Calculated properties

Ba3Y2Fe3O12 [P1, #1]
functional: r²SCAN+U
maximum local moment m_max: 3.89 μ_B
magnetisation μ_0M: 0.00 T
energy change from FM to the most stable non-FM ordering: -12 meV per magnetic atom

Ba3Fe3O7 [P4/mmm, #123]
functional: r²SCAN+U
maximum local moment m_max: 3.73 μ_B
magnetisation μ_0M: 0.00 T
energy change from FM to the most stable non-FM ordering: -194 meV per magnetic atom

V2F5 [C2]
functional: r²SCAN+U+rVV10
remark: the magnetic order is undecided
maximum local moment m_max: 1.95 μ_B
magnetisation μ_0M: 0.70 T
absolute value of the spin polarization at E_F: 100 %
energy change from FM to the most stable non-FM ordering: 3 meV per magnetic atom

Cr3O5 [C2/c, #15]
functional: DFT (r2SCAN)
maximum local moment m_max: 2.18 μ_B
magnetisation μ_0M: 0.00 T
absolute value of the spin polarization at E_F: 0.0 %
energy change from FM to the most stable non-FM ordering: -29 meV per magnetic atom

Mn6FeOsGe [Pmn21, #31]
functional: DFT (r2SCAN)
maximum local moment m_max: 3.56 μ_B
absolute value of the spin polarization at E_F: 0.0 %

Na2Fe5O8 [P2/m, #10]
functional: DFT (r2SCAN)
remark: the magnetic order is undecided
maximum local moment m_max: 3.83 μ_B
magnetisation μ_0M: 0.00 T
absolute value of the spin polarization at E_F: 0.0 %
energy change from FM to the most stable non-FM ordering: -50.6 meV per magnetic atom

Rh7B2 [C2/m, #12]
functional: DFT (r2SCAN)
maximum local moment m_max: 0.77 μ_B
magnetisation μ_0M: 0.34 T
absolute value of the spin polarization at E_F: 11 %
energy change from FM to the most stable non-FM ordering: 3 meV per magnetic atom

GdPd [Pm-3m, #221]
functional: DFT (r2SCAN)
maximum local moment m_max: 7.12 μ_B
magnetisation μ_0M: 0.00 T
absolute value of the spin polarization at E_F: 0.0 %
energy change from FM to the most stable non-FM ordering: -4.8 meV per magnetic atom
measured: GdPd (CrB type, Cmcm): saturation magnetisation = 2.02 T (polycrystal, 3.95 K, vibrating sample magnetometer)

FeRu2Be3 [P63/mmc, #194]
functional: DFT (r2SCAN)
maximum local moment m_max: 2.29 μ_B
magnetisation μ_0M: 0.00 T
absolute value of the spin polarization at E_F: 0.0 %
energy change from FM to the most stable non-FM ordering: -138 meV per magnetic atom

Sr2TaVO6 [I4/m]
functional: r²SCAN+U
maximum local moment m_max: 1.47 μ_B
magnetisation μ_0M: 0.00 T
energy change from FM to the most stable non-FM ordering: -32 meV per magnetic atom

double perovskite Ca2CrSbO6
functional: r²SCAN+U
maximum local moment m_max: 2.44 μ_B
magnetisation μ_0M: 0.30 T
energy change from FM to the most stable non-FM ordering: 3 meV per magnetic atom
measured: ordered moment = 2.564 μB (for Cr, 2 K, neutron powder diffraction), saturation moment per atom = 0.236 μB (powder, 5 K, magnetometry)

CsV2HS2 [P4/mmm, #123]
functional: r²SCAN+rVV10
maximum local moment m_max: 1.65 μ_B
magnetisation μ_0M: 0.00 T
energy change from FM to the most stable non-FM ordering: -406 meV per magnetic atom

NaCo2O4 [C2/m, #12]
functional: r²SCAN+U
maximum local moment m_max: 1.04 μ_B
magnetisation μ_0M: 0.00 T
measured: Na0.5CoO2 (alloy, Pmmn): ordered moment = 0.34 μB (for Co, Co1 site (larger moment), low temperature, neutron diffraction)

Gd3CBr3 [I4132]
functional: r²SCAN+rVV10
maximum local moment m_max: 7.08 μ_B
magnetisation μ_0M: 0.00 T
absolute value of the spin polarization at E_F: 0.0 %
energy change from FM to the most stable non-FM ordering: -5 meV per magnetic atom

rhombohedral bismuth ferrite
functional: r²SCAN+U
maximum local moment m_max: 3.90 μ_B
magnetisation μ_0M: 0.00 T
energy change from FM to the most stable non-FM ordering: -210 meV per magnetic atom
measured: ordered moment = 3.9 μB (for Fe, give or take 0.2, including the spin that spreads onto neighbouring oxygen, at 5 K, by inelastic neutron scattering, on a single crystal); BiFeO3 (R3c): saturation magnetisation = 0.01488 T (film, 298 K, weak ferromagnetism, maximum field 2387 kA/m)

CoNiB [Fmmm, #69]
functional: DFT (r2SCAN)
maximum local moment m_max: 1.48 μ_B
magnetisation μ_0M: 0.00 T
absolute value of the spin polarization at E_F: 0.0 %
energy change from FM to the most stable non-FM ordering: -44 meV per magnetic atom